Calculated properties

According to Boltzmann equation in PBEsol, Li2Tm3PS4 (space group R3m) (temperature: 300) has a directionally averaged lattice thermal conductivity κ_l at 300 K from the phonon BTE with PBEsol force constants of 5.93 W/(m K), a PBEsol-BTE average phonon linewidth normalized by frequency at 300 K of 1.9 % and a relative contribution of phonon coherences to the lattice thermal conductivity at 300 K (BTE, PBEsol) of 2 %. At the PBEsol level, PbThTe (space group P4/nmm, no. 129) shows a ρ_ph(300 K) along the most conductive axis of 8.12 μΩ-cm, a ratio of the largest to the smallest principal resistivity of 22.64, a Ziman resistivity ρ_e-ph at T = 77 K of 2.47 μΩ-cm, a temperature coefficient of resistivity (TCR) due to electron-phonon scattering at 300 K of 0.34 % per K, an electron mean free time in the Drude model at 300 K of 22.1 fs and a Drude plasma frequency ω_p from PBEsol of 4.31 eV. According to PBE force theorem, mean field, Mn₂Rh₄AlGe (space group P4/nmm, no. 129) (transition: Curie) has a MFA Curie temperature from force-theorem J_ij of 611 K. According to PBEsol, AlBN2 (space group P-4m2) has a computed electronic band gap of 2.92 eV. At the r2SCAN level, SrRu₂Si₂ (space group I4/mmm, no. 139) shows a density of 6.26 g cm⁻³, a crystal binding energy relative to isolated atoms of 5.48 eV/atom and a DOS at E_F of 0.359 per eV per atom. At the HSE06@PBE level, ordered CdS₀.₅Te₀.₅ (space group P4̄m2, no. 115) shows a computed electronic band gap of 1.24 eV. At the PET-OMAD-S (machine-learned potential) level, KTaSe₃ (space group Pm3̄m, no. 221) shows a volume per atom of 25.6 Å³ per atom. According to PET-OMat-S (machine-learned potential), niobium phosphide (space group I4₁md, no. 109) (-1% equibiaxial strain in (001)) has a min. optical phonon freq. at Γ (imag. as negative) of 178.4 1/cm. According to LDA, a neutral titanium antisite on the copper site in TiCu (space group P4/nmm, no. 129) ((001)-oriented, in-plane biaxial strain of -1.5%, supercell size 32 atoms) has a density of states within about 0.4 eV of the Fermi energy of 0.745 states/eV per atom. According to LDA, a nanosheet of SnSSe (space group P3m1, no. 156) (layer count 5) has an energy of cleavage of 0.19 J m⁻². At the r2SCAN level, CsNaCO₃ (space group C222₁, no. 20) shows a net magnetic moment μ of 0.00 Bohr magnetons per atom. According to HSE06, RbPSe₂F₂ (space group C2/c, no. 15) has a computed electronic band gap of 3.71 eV. At the PBEsol level, L21 HfNi₂Sn shows a density of states within about 0.2 eV of the Fermi energy of 0.523 states/eV per atom, a mean Fermi speed of 4.035 10⁵ m/s, a G_H of 55.27 GPa, an isotropic Young's modulus in the Voigt–Reuss–Hill (VRH) scheme of 149.8 GPa, an elastic stiffness coefficient c11 of 212.3 GPa and an elastic stiffness coefficient c12 of 152.4 GPa. According to r2SCAN+U, LiCrMoO₄ (space group C222₁, no. 20) has a density of 4.73 g cm⁻³ and an energy relative to competing phases of 61 meV/atom. At the PBE level, ThZn₄ (space group I4/mmm, no. 139) shows a density of 8.67 g cm⁻³, an energy relative to competing phases of -22 meV/atom, a crystal binding energy relative to isolated atoms of 2.43 eV/atom and a DOS at E_F of 0.51 per eV per atom. According to rev-vdW-DF2, ordered SnS₀.₂₅Se₀.₂₅Te₁.₅ (space group P3m1, no. 156) has a density of states within about 0.4 eV of the Fermi energy of 0.567 states/eV per atom. In experiments on GeO2 (P42/mnm), the band gap is 4.68 eV (rutile). At the HSE06 level, tetragonal germanium dioxide shows a computed smallest direct band-gap energy E_g,dir of 3.81 eV. According to r2SCAN, Ga2AlN3 (space group P3m1) (+3% biaxial strain in the (0001) plane) has a CBM effective mass of 0.19 mₑ. When SiSe2 (Ibam) is measured, the volume is 28.25 Å³/atom (diffraction). According to SCAN, silicon diselenide (space group P3₂21, no. 154) has a volume per atom of 25.5 Å³ per atom. At the PET-OMat-S (machine-learned potential) level, GaBP₂ (space group P3m1, no. 156) shows a volume per atom of 16.0 Å³ per atom. At the r2SCAN+rVV10 level, potassium hexachloroplumbate (space group P3̄, no. 147) shows a net magnetic moment μ of 0.00 Bohr magnetons per atom. At the r2SCAN+rVV10 level, V2P2O7 (space group C2/m) shows an E_f of -2.44 eV/atom. According to r2SCAN+rVV10, Ac₂ScAlO₆ (space group Fm3̄m, no. 225) has a min. optical phonon freq. (Γ point) of -116 1/cm and a highest Γ-point phonon frequency including LO–TO splitting of 769 1/cm. At the CHGNet 0.3.0 (machine-learned potential) level, zinc telluride ((111) biaxial strain, ε_∥ = +1%, ε_⊥ = 0) shows an elastic strain energy of 2.118 meV/atom and an average in-plane stress (tensile positive) of 0.987 GPa.